First-principles data

r²SCAN+D3(BJ)-ATM run on K2CdSnO4 in I-4, no. 82 finished: lowest Γ-point phonon frequency excluding acoustic modes (imaginary reported as negative) = 92.14 cm⁻¹, mean high-frequency relative permittivity = 3.285, directionally averaged long-wavelength refractive index = 1.813, optical birefringence (extraordinary minus ordinary) = -0.031
DFT-r2SCAN run on K2Pt(IO3)6 in R-3, no. 148 finished: elastic constant C11 = 63.0 GPa, elastic constant C12 = 20.5 GPa, elastic constant C13 = 11.2 GPa, elastic constant C33 = 51.7 GPa, elastic constant C44 = 23.3 GPa, elastic constant C14 = 1.4 GPa
DFT-r2SCAN run on LaIrPtP2 in P4/nmm finished: reflectivity at 450 nm = 36 %, reflectivity at 550 nm = 38 %, reflectivity at 633 nm = 40 %, reflectivity at 650 nm = 41 %
PET-OMAD-S (machine-learned potential) run on AgCu3S2 in R-3m, no. 166 finished: lowest Γ-point phonon frequency excluding acoustic modes (imaginary reported as negative) = -42.65 cm⁻¹
DFT-r2SCAN run on CaCuAl3 in I4mm, no. 107 finished: EFG tensor eigenvalue V_zz for Ca = 1.55 ×10²¹ V/m², asymmetry parameter of the electric field gradient at Ca = 0.00, Ca quadrupolar coupling constant C_Q (absolute value) = 1.53 MHz, highest Ca NQR frequency = 0.327 MHz, EFG tensor eigenvalue V_zz for Cu = -1.10 ×10²¹ V/m², asymmetry parameter of the electric field gradient at Cu = 0.00
r²SCAN+rVV10 with HSE06 band edges run on antifluorite-type Li2O(111)–CuAu(101) interface finished: φ_Bn = 5.19 eV
G0W0@r²SCAN with spin-orbit coupling run on Fe2B2O5 in P-1, no. 2, structure from r2SCAN with a Hubbard U correction finished: calculated E_g = 2.90 eV; vs expt.: band gap 3.6 eV (absorption edge from diffuse reflectance)
DFT (LDA) run on CrRh2Ni9 in P4/mmm, no. 123 (remark: doubtful) finished: stiffness matrix element C44 = 153.8 GPa, MCA energy (positive for easy-axis anisotropy) = 0.010 meV/atom, MAE density (easy axis if positive) = 0.156 MJ/m³, orbital magnetic moment of the most magnetic element = 0.005 μB, VRH Poisson's ratio = 0.314, aggregate compressional wave velocity V_P = 6.396 km s⁻¹
DFT-r2SCAN run on CaPt2Al2 in P4/nmm, no. 129 finished: EFG tensor eigenvalue V_zz for Ca = 1.56 ×10²¹ V/m², asymmetry parameter of the electric field gradient at Ca = 0.00, Ca quadrupolar coupling constant C_Q (absolute value) = 1.54 MHz, highest Ca NQR frequency = 0.330 MHz
r²SCAN shifted to the HSE06 gap run on TbHoO2(OH)2 in Pm, no. 6 finished: static index of refraction (electronic only) = 1.84, ε_∞ = 3.37, real refractive index (589 nm) = 1.86, long-wavelength Δn = 0.050, birefringence at 589 nm = 0.051, Abbe number = 52
DFT-HSE06 run on Mn3Fe2Co2 in R3m, no. 160, +0.5% (0001) biaxial strain finished: calculated E_g = 0.00 eV
DFT-r2SCAN run on Ca2Pd4AgSn3 in P-4m2, no. 115 finished: lightness in the CIE L*a*b* color space = 82, CIELAB a* = 4, b* = 15, C*_ab = 16
DFT-r2SCAN run on antifluorite Be2B finished: formation enthalpy = 0.05 eV atom⁻¹; vs expt.: formation enthalpy -16.7 kcal/mol (298 K)
DFT-HSE06 run on Mg2SiGeP2As2 in P1, no. 1, P1 atomic arrangement with 58% mixed pairs finished: atomic volume = 22.6 Å³ per atom
DFT-r2SCAN run on RbAuBr2 in R-3m, no. 166 finished: r2SCAN gap without SOC = 3.63 eV
DFT-r2SCAN run on ZrPt12Sn3 in P4/mmm, no. 123 finished: G = 71.2 GPa, E-modulus = 193 GPa, Poisson coefficient = 0.36, density = 17.7 g/cm3, bulk modulus of elasticity = 224 GPa, universal anisotropy factor A_U = 0.28